With DFT (r2SCAN), we obtain for YbNiIn2 in Cmcm a DOS at the Fermi level of 0.86 per eV per atom. Calculations on MgV4O8F4 in P1, No. 1 with r2SCAN+U yield a mean atoms-in-molecules (AIM) basin volume for Mg of 4.8 Å3, a mean atoms-in-molecules (AIM) basin volume for V of 7.1 Å3, a mean atoms-in-molecules (AIM) basin volume for O of 14.8 Å3 and a mean atoms-in-molecules (AIM) basin volume for F of 14.2 Å3. Calculations on C24H10Br2F8N4 in P-1, No. 2 with r2SCAN+rVV10 shifted to the HSE06 gap yield a n∞ of 1.95, a high-frequency dielectric constant ε∞ of 3.81, an optical constant n at 589 nm of 2.13, an optical anisotropy Δn in the long-wavelength limit of 0.921, a Δn(589 nm) of 1.278 and a direct absorption edge (α = 1 μm⁻¹) of 2.97 eV. Calculations on Sr2Rh3IrGe4 in P-4m2, No. 115 with DFT (r2SCAN) yield a 450 nm reflectance of 44 %, a 550 nm reflectance of 41 %, a 633 nm reflectance of 45 % and a 650 nm reflectance of 47 %. Calculations on BaMnCoP2 in I-4m2 with DFT (r2SCAN) yield an elastic tensor component C11 of 139 GPa, an elastic tensor component C12 of 14.3 GPa, an elastic tensor component C13 of 37.6 GPa, an elastic tensor component C33 of 107 GPa, an elastic tensor component C44 of 43.8 GPa and an elastic tensor component C66 of 56.6 GPa. With r2SCAN+U, we obtain for Cr3TiO6 in P1, No. 1 a mass per unit volume of 4.99 g/cm³ and an E_hull (compound itself excluded from the hull) of 19 meV atom⁻¹. With DFT (PBEsol), we obtain for K2SiAsP in Ima2, No. 46 (uniaxial strain ∥ [001]: -2.4%, transverse dimensions constant) a computed minimum direct energy gap of 1.464 eV. Calculations on filled skutterudite CeOs4P12 with SCAN yield a second-order elastic constant C33 of 380 GPa, a second-order elastic constant C44 of 134 GPa and a second-order elastic constant C66 of 134 GPa. With DFT (PBEsol), we obtain for pyrochlore-type Sc2Si2O7 (+2.25% shear deformation between [001] and [110]) (remark: doubtful) a directionally averaged hole effective mass (harmonic mean) of 1.366 m_e. Calculations on W2GaP in P4mm, No. 99 with hybrid DFT (HSE06) yield a Debye characteristic temperature from elastic data of 449.6 K. Calculations on NaEu(C2O4)(SO3)·3H2O in P-1 with r2SCAN+rVV10 yield a Pugh's ductility index (B/G) of 2.32, a longitudinal elastic wave velocity (vl) of 4.44 km s⁻¹, a transverse speed of sound of 2.32 km s⁻¹, a Debye sound velocity vD of 2.60 km s⁻¹, a Debye temperature TD of 353 K and a minimum lattice thermal conductivity κ_min of 1.1 W m⁻¹ K⁻¹. With DFT (r2SCAN), we obtain for Sc3ZnO in Cmcm, No. 63 an a-axis plasma energy of 3.6 eV, a b-axis plasma energy of 0.99 eV and a plasma energy along the c axis of 1.9 eV. Calculations on GaPSe2S2 in P1 with r2SCAN+rVV10 yield a maximum phonon frequency of 550 cm^-1, a highest long-wavelength LO phonon frequency ωLO of 547 cm^-1, a mean phonon frequency of 226 cm^-1, a TD derived from the average phonon frequency of 434 K, a width of the largest phonon bandgap of 58 cm^-1 and a zero-point vibrational energy of 42.1 meV atom⁻¹. Calculations on Ba3Au4Ge4 in Immm with DFT (r2SCAN) yield a DOS at EF with SOC of 0.51 per eV per atom. With r2SCAN+rVV10, we obtain for γ-glycine (C2H5O2N) a cell volume per atom of 7.5 Å3/atom. In experiments on C2H5O2N (P31), the volume is 7.80 Å³/atom (173 K, diffraction). With r2SCAN+rVV10, we obtain for a (001) slab of Ba7TeSe5 in Cmcm, No. 63 (outermost layer Ba, subsurface Se, Ba and Se) a work function Φ of 2.30 eV.